Task: estimate the HSE06+SOC result for holes in Zn4Te3Se (No. 215).
Answer: highest power factor over relaxation time (300 K) 5.8 ×10¹⁰ W/(m K² s), highest power factor over relaxation time (600 K) 17 ×10¹⁰ W/(m K² s) and highest power factor over relaxation time (900 K) 33 ×10¹⁰ W/(m K² s)

Task: estimate the PBEsol result for Nb6InSn (No. 200).
Answer: density 9.03 g/cm³, energy above competing phases 20 meV/atom and states at Fermi level 1.72 per eV per atom

Task: estimate the r2SCAN+rVV10 result for hexagonal Hf(10-11) on cubic AlSb(110) (remark: this method failed a lab check: work of separation).
Answer: work of separation 2.30 J/m²

Task: estimate the r²SCAN result for the largely disordered LuPt–a-Al2O3 interface, with 4.5 O/nm² at the interface (remark: a learned potential made the glass).
Answer: work function of the parted electrode 3.859 eV

Task: estimate the r²SCAN result for W substituting for Ca in CaF2 (Fm-3m) (1 in 8) (remark: doubtful: two programs disagree under PBEsol).
Answer: largest spin moment on one atom 2.349 μB

Q: What does HSE06 give for lead polonide (No. 225)?
A: The electronic permittivity is 32.7, the refractive index is 5.72, the birefringence is 0.000, the reflectance below the gap is 0.493 and the electronic polarisability is 15.8 Å³ per formula unit.

Q: What does HSE06 give for interstitial H in O1-NiO2 (P-3m1)?
A: The transition level above valence band (+1/0) is 1.24 eV and the transition level below conduction band (+1/0) is 1.24 eV.

Q: What does r2SCAN+rVV10 give for CuN4S4Cl2 (No. 62)?
A: The volume is 18.1 Å³ per atom.
In the lab, it shows a volume of 18.84 Å³/atom (diffraction).

Task: estimate the r²SCAN result for huntite (CaMg3(CO3)4).
Answer: bulk modulus 110 GPa

Task: estimate the r2SCAN+U result for KNpF4 (No. 65).
Answer: mean Bader basin volume (K) 18.3 Å³, mean Bader basin volume (Np) 18.7 Å³ and mean Bader basin volume (F) 15.3 Å³

Q: What does r2SCAN+U give for Cu3B7O13Cl (F-43c)?
A: The electrons per atom (filled shells, Cu 3d) is 9.2, the band centre from the valence band top (filled shells, Cu 3d) is -3.65 eV, the electrons per atom (filled shells, B 2p) is 1.0, the band centre from the valence band top (filled shells, B 2p) is -6.27 eV, the electrons per atom (filled shells, O 2p) is 4.9 and the band centre from the valence band top (filled shells, O 2p) is -4.15 eV.

Task: estimate the r²SCAN result for Sc2In3 (No. 43).
Answer: nearest neighbours (Sc–In) 3.02 Å and nearest neighbours (In–In) 3.03 Å

Q: What does r2SCAN+rVV10 give for Sc2S2IBr (No. 25)?
A: The band centre from the valence band top (filled shells, Br 4p) is -2.38 eV.

Q: What does r²SCAN give for Ag2Ga4Al3 (No. 12)?
A: The interband ε2 (0.5 eV) is 131, the interband ε2 (0.75 eV) is 83, the interband ε2 (1 eV) is 65, the interband ε2 (1.25 eV) is 52, the interband ε2 (1.5 eV) is 42 and the interband ε2 (2 eV) is 30.

Q: What does r2SCAN+rVV10 give for the C8H14N2O9Sr(110) surface (No. 15) (terminated by half a layer of O, with HN beneath)?
A: The filled surface states above valence top is 0.14 eV, the empty surface states below conduction bottom is 1.03 eV and the tensile surface stress averaged over directions is 0.2 N/m.

Task: estimate the r2SCAN+U result for Y3MoO7 (C2221).
Answer: electrons per atom (filled shells, Y 4d) 1.1, band centre from the valence band top (filled shells, Y 4d) -3.62 eV, electrons per atom (filled shells, Mo 4d) 3.4, band centre from the valence band top (filled shells, Mo 4d) -4.79 eV, electrons per atom (filled shells, O 2p) 4.9 and band centre from the valence band top (filled shells, O 2p) -3.23 eV

Task: estimate the r²SCAN result for the Co4Pd(11-20) surface (No. 166) (5.1 Å slab).
Answer: theoretical band gap 0.00 eV

Task: estimate the r2SCAN+rVV10 result for La2Ge2Te (R-3m).
Answer: resistivity times mean free path along worst axis 83.2 ×10⁻¹⁶ Ω m²

Q: What does r²SCAN give for Cs3CuS2 (No. 167)?
A: The density is 3.72 g/cm³, the energy above competing phases is -23 meV/atom and the cohesive energy is 3.06 eV/atom.

Task: estimate the PBEsol+D3 result for BeSe2 (P63/mmc) (at 2 GPa).
Answer: density of states within about 0.2 eV of the Fermi level 0.181 states/eV per atom and enthalpy relative to the Pnnm structure 103.5 meV/atom

Q: What does r²SCAN give for Pd2AlGe (No. 14)?
A: The density is 8.261 g/cm³, the mean distance to the nearest neighbour is 2.501 Å, the lattice constant a is 6.729 Å, the lattice constant b is 6.455 Å, the lattice constant c is 5.785 Å and the β of the conventional cell is 90.18 °.

Q: What does r2SCAN+rVV10 give for TlReO2F4 (No. 113)?
A: The nearest neighbours (Re–O) is 1.68 Å, the nearest neighbours (Re–F) is 1.87 Å and the nearest neighbours (Tl–F) is 2.58 Å.

Task: estimate the r²SCAN result for Y2PdZn4Ga3 (P-4m2).
Answer: bulk modulus 93 GPa

Task: estimate the r2SCAN+U+rVV10 result for Cs2NaMoBr6 (No. 225).
Answer: highest phonon frequency 245 cm-1, highest longitudinal phonon frequency at gamma 245 cm-1, mean phonon frequency 100 cm-1, Debye temperature of the mean phonon frequency 191 K, widest phonon gap 22 cm-1 and zero point energy 18.5 meV/atom

Task: estimate the r²SCAN result for Bi2CuIrO8 (Cmmm).
Answer: log moment slope with log volume 0.62 and hydrostatic bulk modulus 143 GPa

Q: What does HSE06 give for AuSbO4 (No. 15)?
A: The theoretical smallest direct gap is 3.796 eV.

Task: estimate the r2SCAN+SOC result for ZrCoNi2 (No. 123).
Answer: orbital moments (spins along c, Zr) -0.005 μB, orbital moments (spins along c, Co) 0.036 μB, orbital moments (spins along c, Ni) 0.014 μB, orbital moments (spins along a, Zr) -0.003 μB, orbital moments (spins along a, Co) 0.039 μB and orbital moments (spins along a, Ni) 0.010 μB

Task: estimate the r2SCAN+rVV10 with HSE06 band edges result for an anti-K2NiF4-type Ca4Bi2O(001)/orthorhombic YF3(010) stack.
Answer: valence offset (film less substrate) 7.59 eV and conduction offset (film less substrate) -1.81 eV

Task: estimate the r2SCAN+U+rVV10 result for CoUI6 (No. 2).
Answer: energy above hull 7 meV/atom and density 5.53 g/cm³

Task: estimate the r²SCAN result for Y3Pt4Al4 (No. 71).
Answer: elastic constant (C44) 16.6 GPa, elastic constant (C55) 20.4 GPa and elastic constant (C66) 80.5 GPa

Q: What does r2SCAN+rVV10 shifted to the HSE06 gap give for NpH2Br8 (No. 12)?
A: The refractive index at 589 nm (at 15° from a) is 2.15, the refractive index at 589 nm (at 19° from b) is 2.79 and the refractive index at 589 nm (at 14° from c) is 3.35.

Task: estimate the r²SCAN result for Ba6ZrO8 (No. 139).
Answer: magnetic moment 0.00 μB per atom